Calculated properties

| compound | space group | case | measured | method | result |
|---|---|---|---|---|---|
| CsTl2F3 | No. 139 | - | - | HSE | calculated smallest direct gap 3.98 eV |
| SrAlSi | No. 187 | - | - | GGA-PBE | in-plane ρ0 × λ (⊥ c) 16.43 10⁻¹⁶ Ω m²; c-axis resistivity–mean free path product 26.47 10⁻¹⁶ Ω m² |
| Ti3Pd5 | No. 123 | - | - | r²SCAN | spectral width of the hyperbolic region 0.00 eV; C* value in CIELAB colour space 3; L* value 76; color coordinate a* -3; b* 1; minimum ħω_p over polarizations 2.69 eV |
| NbVF6 | No. 163 | - | - | GGA-PBE | magnetic moment per atom 0.5 μB per atom |
| NbP | No. 187 | - | - | PET-OMAD-S (machine-learned potential) | elastic modulus C44 170.1 GPa; ν (Hill average) 0.258; longitudinal acoustic velocity (polycrystalline average) 6.844 km/s; aggregate shear-wave velocity VS 3.908 km/s; θD from elastic constants 518.2 K |
| ZnCSe3 | No. 167 | - | - | MACE-MPA-0+D3(BJ) (machine-learned potential) | elastic modulus C44 14.00 GPa; ν (Hill average) 0.354; longitudinal acoustic velocity (polycrystalline average) 3.676 km/s; aggregate shear-wave velocity VS 1.746 km/s; θD from elastic constants 214.1 K |
| TiVGa | Cmcm | - | - | GGA-PBE | mean atomic volume 15 A^3/atom |
| AgCuAl | No. 216 | - | - | r²SCAN | E_f 0.1 eV/atom |
| CaAuGe | No. 194 | - | CaAuGe (Pnma): volume = 20.76 Å³/atom (diffraction) | r²SCAN | mean atomic volume 22 A^3/atom |
| B2AlAs3 | No. 119 | - | - | PBE0 | calculated band gap 2.0 eV |
| LiRhTiO4 | No. 26 | - | - | LDA | calculated smallest direct gap 0.55 eV |
| SrAl2TiO6 | No. 155 | - | - | r²SCAN | electron effective mass 1.51 m₀ |
| LiGaCl4 | No. 12 | sheet, 3L | - | PET-OMAD-S+D3(BJ) (machine-learned potential) | cleaving energy 0.3 J m-2 |
| Zn4SSe3 | P3m1 | - | - | PBE0@PBE | calculated band gap 3.2 eV |
| HfO2 | P42/nmc | - | - | LDA | frequency of the lowest Γ-point optical mode (negative values denote imaginary frequencies) 109.3 cm⁻¹ |
| CuSnO2 | No. 99 | - | - | vdW-DF2 | frequency of the lowest Γ-point optical mode (negative values denote imaginary frequencies) 141.9 cm⁻¹ |
| W2CoBeSi2 | No. 40 | - | - | r²SCAN | E_f -0.4 eV/atom |
| AcBiO2Se | Cm | - | - | r²SCAN | mean atomic volume 21 A^3/atom |
| Li2CaSnS4 | No. 121 | - | - | r²SCAN | D_calc 2.90 g/cm3; decomposition energy ΔEd (compound minus competing phases) 40 meV/atom; cohesive energy 3.90 eV/atom |
| Hg2SO4 | No. 13 | - | - | r²SCAN+rVV10 | magnetic moment per atom 0.0 μB per atom |
| antifluorite Li2S | No. 225 | (110) plane strained biaxially by +1.5% | - | GGA-PBEsol | frequency of the lowest Γ-point optical mode (negative values denote imaginary frequencies) 310.6 cm⁻¹ |
| AsP | No. 36 | - | - | r²SCAN | m*_DOS,e 0.75 m₀; minimum directional electron effective mass 0.21 m₀; m*e along the heaviest axis 1.64 m₀; energy separation to the next conduction band at the CBM 2.15 eV; hole density-of-states effective mass 0.65 m₀; effective hole mass mh* along the direction of smallest mass 0.20 m₀ |
| ZnTh(BO3)2 | No. 122 | - | - | HSE | calculated smallest direct gap 5.98 eV |
| CdPt3S4 | No. 47 | - | - | r²SCAN | mean atomic volume 21 A^3/atom |
| scheelite-type AgReO4 | - | - | - | the Bethe-Salpeter equation (on r²SCAN's bands) | first bright exciton's total oscillator strength 0.50 per nm³; singlet–triplet exchange splitting of the lowest exciton 183.2 meV; f_osc (first bright exciton, optimal polarization) 0.8 per nm³; BSE binding energy of the lowest singlet exciton 0.688 eV; energy of the first bright exciton relative to the lowest singlet 90 meV; splitting between the lowest singlet and the first non-dark singlet 73 meV |
| 2H-Ag | - | (0001) plane strained biaxially by +1% | unstrained Ag (P63/mmc): volume = 17.81 Å³/atom (diffraction) | GGA-PBE | mean atomic volume 18 A^3/atom |
| Hg2CdZnSe4 | No. 82 | - | - | r²SCAN+rVV10 | E_f -0.5 eV/atom |
| ZrBr2 | P-1 | - | ZrBr2 (phase not stated): density = 5 g/cm³ | r²SCAN+rVV10 | D_calc 5.04 g/cm3; decomposition energy ΔEd (compound minus competing phases) 60 meV/atom; cohesive energy 4.44 eV/atom |
| Ca2Ga2O2Se3 | No. 164 | - | - | r²SCAN+rVV10 | mean atomic volume 21 A^3/atom |
| Sr3Ru(CN)4 | No. 2 | - | - | r²SCAN, of the electrons alone, at long wavelengths | birefringence Δn 0.482; real part of the refractive index 2.336 |
| TiWC2 | No. 187 | - | - | WC | mean atomic volume 10 A^3/atom |
| BaPt | No. 225 | - | BaPt (P63/mmc): volume = 30.01 Å³/atom (293 K, diffraction) | GGA-PBE | mean atomic volume 33 A^3/atom |